First-principles data

Measurements on Fe3Al2Si3 (P-1) find a band gap of 0.18 eV (polycrystal, Arrhenius plot of resistivity). Calculations on Fe3Al2Si3 in P-1 with HSE yield a calculated smallest direct gap of 1.16 eV and a calculated Eg^SOC of 1.00 eV.
With HSE, we obtain for BaY2Ge3O10 in P2_1/m, no. 11 a calculated smallest direct gap of 5.51 eV and a calculated Eg^SOC of 5.51 eV.